Computed values

1. Pb3Ti2O7 in I4/mmm: r²SCAN+SOC undoped Seebeck coefficient at 900 K in the density-of-states scattering model 166 μV/K
2. Ga5P3Se3 in No. 25, free carriers (electrons): r²SCAN+SOC absolute Seebeck coefficient S(T = 300 K) at doping level N = 1e+18 cm⁻³ -315 μV/K, absolute Seebeck coefficient S(T = 300 K) at doping level N = 1e+19 cm⁻³ -141 μV/K, absolute Seebeck coefficient S(T = 300 K) at doping level N = 1e+20 cm⁻³ -70 μV/K, absolute Seebeck coefficient S(T = 300 K) at doping level N = 1e+21 cm⁻³ -44 μV/K
3. ZnSnB2O6 in No. 148: r²SCAN one-dimensional rms displacement of Zn atoms at 298 K 0.076 Å, one-dimensional rms displacement of Sn atoms at 298 K 0.057 Å, one-dimensional rms displacement of B atoms at 298 K 0.067 Å, one-dimensional rms displacement of O atoms at 298 K 0.073 Å
4. L12 GaFe3: HSEsol density of states within about 0.4 eV of the Fermi energy 0.484 states/eV per atom, electron spin polarization in an energy window around E_F -47.29 %, largest atomic spin magnetic moment 2.883 μ_B [experiment: GaFe3 (Fm-3m): ordered moment = 2.5 μB (for Fe)]
5. HoTlGeCl6 in No. 149: r²SCAN+rVV10 (remark: 4f levels left out) E_above_hull 46 meV atom⁻¹, crystallographic density D_x 3.99 g/cm^3, formation energy per atom including spin-orbit coupling -1.749 eV atom⁻¹
6. Sn2ZnLa in No. 129: r²SCAN spectral reflectance R(λ) at 450 nm 50 %, spectral reflectance R(λ) at 550 nm 52 %, spectral reflectance R(λ) at 633 nm 52 %, spectral reflectance R(λ) at 650 nm 52 %
7. SnSrSe2 in No. 11: r²SCAN+rVV10 NN Sn–Se separation 2.85 Å, NN Sr–Se separation 3.07 Å
8. Yb2Te4SO14 in P-1: r²SCAN E_above_hull 0.0 meV atom⁻¹, E_coh 4.45 eV atom⁻¹, crystallographic density D_x 6.21 g/cm^3, formation energy per atom including spin-orbit coupling -1.793 eV atom⁻¹
9. zinc hexafluorostannate in No. 148: SCAN calculated band gap 4.50 eV
10. SnInMg in No. 107: r²SCAN ρλ along the worst axis 10.3 ×10⁻¹⁶ Ω m²
11. SrScSb in P4/nmm, (100) surface, 4.5 Å film: WC work function φ 1.53 eV
12. L10 iron platinum in No. 123: r²SCAN elastic stiffness constant C11 392 GPa, elastic stiffness constant C12 89.4 GPa, elastic stiffness constant C13 171 GPa, elastic stiffness constant C33 319 GPa, elastic stiffness constant C44 104 GPa, elastic stiffness constant C66 46.7 GPa
13. Zn2Rh4CoHf in No. 123: r²SCAN (remark: metallic, and in good metals electrons carry most of the heat) K/μ 2.57, P-wave velocity V_P 5.19 km s⁻¹, sound velocity v_T (shear mode) 2.63 km s⁻¹, average acoustic velocity 2.94 km s⁻¹, θ_D 363 K, lower limit of lattice thermal conductivity 0.99 W/mK
14. (210)-oriented In11YN12 surface in No. 26: r²SCAN+rVV10 γ_surf 1.69 J m-2
15. InZn2SbO6 in No. 146: r²SCAN In-site V_zz 2.35 ×10²¹ V/m², η_Q(In) 0.00, In NQCC (absolute value) 43.8 MHz, highest zero-field quadrupole resonance frequency of the In nuclei 7.30 MHz, Sb-site V_zz 0.56 ×10²¹ V/m², η_Q(Sb) 0.00
16. lead-tin yellow type I (Pb2SnO4) in No. 135, evaluated at temperature T = 600 K: r²SCAN third- to second-order force ratio F_3/F_2 in percent at classical thermal displacements 24, percent 4-phonon contribution to τ⁻¹ of heat-carrying phonons 21, coherences' conductivity κ_C as a percentage of total lattice thermal conductivity 22
17. amorphous 68GeO2·32TiO2: r²SCAN+rVV10 (remark: a learned potential made the glass) Cahill minimum lattice thermal conductivity at 300 K 0.82 W/mK, κ_min (Cahill-Pohl, high-T limit) 0.89 W/mK, P-wave velocity V_P 4.39 km s⁻¹, transverse speed of sound 2.50 km s⁻¹
18. InCo2Y in No. 51: r²SCAN ⟨V_Bader⟩(Y) 16.1 Å³, ⟨V_Bader⟩(Co) 14.7 Å³, ⟨V_Bader⟩(In) 27.2 Å³
19. Er4Fe2NiCuC4 in P42/mmc: r²SCAN (remark: 4f moments left out) total magnetic moment per atom 0.00 μB per atom
20. CuPd4Sr2Si3 in No. 115: r²SCAN unscreened intraband plasma energy 4.82 eV, minimum unscreened plasma energy over polarizations 3.53 eV, energy of the lowest plasmon mode 13.45 eV, plasmonic quality factor −ε_1/ε_2 at 633 nm 0.84, solar absorptance α_s (opaque) 34 %, luminous transmittance of a 10 nm thick film 43 %
21. (010)-oriented zirconium germanate surface in No. 14, 7.0 Å thick film: r²SCAN γ_surf 1.25 J m-2
22. La4Rh3/3C-SiC(110) contact: r²SCAN with HSE06 band edges (remark: this method failed its lab check) electron Schottky barrier 0.55 eV, hole Schottky barrier 1.67 eV
23. VSr5N5 in No. 57: r²SCAN effective mass of electrons 0.57 mₑ
24. Al3Nb2Zr4C3 in No. 15: r²SCAN ρλ along the worst axis 29.7 ×10⁻¹⁶ Ω m²